1. Pt1 Se2 (space group R-3m, no. 166), free-standing 2D crystal, 3L: rev-vdW-DF2 cleavage energy 0.31 J/m2
2. P63/mmc Os(0001) on Pm-3m ZrRu(111): r²SCAN+rVV10 work of separation 4.71 J/m², shortest distance across 2.57 Å, contact potential 1.44 eV
3. Al1 P1 S2 Se2 (space group P222, no. 16), electrons in the conduction band: r²SCAN + SOC highest power factor over relaxation time (300 K) 5.7 ×10¹⁰ W/(m K² s), highest power factor over relaxation time (600 K) 13 ×10¹⁰ W/(m K² s), highest power factor over relaxation time (900 K) 17 ×10¹⁰ W/(m K² s)
4. Ag1 Ni4 Ti1 (space group F-43m, no. 216), at 10 gigapascals: DFT (PBEsol) reflectance at 589 nm 61.09 %, refractive index at 589 nm 2.999, extinction coefficient at 589 nm 3.853, refractive index at 193 nm 0.954, extinction coefficient at 193 nm 1.882
5. Cu1 Ga2 Ni3 (space group P4/mmm, no. 123): r2SCAN meta-GGA formation energy -0.26 eV/atom
6. Cr2PaMoO8 (space group C2): HSE06 hybrid DFT calculated band gap 1.91 eV
7. Ag3CuIn4Te8 (space group P-4): r²SCAN+rVV10 electron mass (in the ab plane) 0.070 m_e, electron mass (along c) 0.071 m_e
8. Al4 Mo2 Sc1 (space group I4/mmm, no. 139): r2SCAN meta-GGA formation energy -0.40 eV/atom
9. SrTiO<sub>3</sub>/La<sub>0.5</sub>Y<sub>0.5</sub>Al<sub>0.25</sub>In<sub>0.75</sub>O<sub>3</sub> heterostructure (substrate: SrTiO<sub>3</sub>(001)): a dielectric-dependent hybrid + SOC hole barrier from the first layer into the second -0.041 eV, calculated first layer's gap 3.447 eV, calculated second layer's gap 5.353 eV
10. Pb3 S4 Sb2 Te2 (space group R-3m, no. 166): r²SCAN+rVV10 elastic constant (C11) 88.6 GPa, elastic constant (C12) 23.5 GPa, elastic constant (C13) 25.4 GPa, elastic constant (C33) 50.0 GPa, elastic constant (C44) 26.7 GPa, elastic constant (C14) -12.4 GPa
11. C2 Ge1 Si3 (space group P2, no. 3), bismuth substitutional on germanium, substituted fraction x = 1/4: r²SCAN+D3(BJ) density of states within about 0.4 eV of the Fermi level 0.079 states/eV per atom
12. tetra-auricupride (AuCu): HSE06 hybrid DFT lowest optical phonon at the zone centre (negative if imaginary) 128.6 cm⁻¹
13. Al2 Au2 Th1 (space group P4/nmm, no. 129): r2SCAN meta-GGA volume 20.1 Å³/atom
14. Mn1 Si1 Y1 (space group P4/nmm, no. 129): r2SCAN meta-GGA log moment slope with log volume 0.62, hydrostatic bulk modulus 85.4 GPa
15. Am1 O7 Pa2 (space group R-3m, no. 166): r²SCAN shifted to the HSE06 gap refractive index at long wavelengths 2.29, electronic permittivity 5.26, refractive index at 589 nm 2.41, birefringence at long wavelengths 0.125, birefringence at 589 nm 0.165, onset of direct absorption at 1 per μm 2.48 eV
16. Nb1 Pt3 (space group P2<sub>1</sub>/m, no. 11): r2SCAN meta-GGA volume 15.7 Å³/atom; vs experiment: volume 15.35 Å³/atom (diffraction)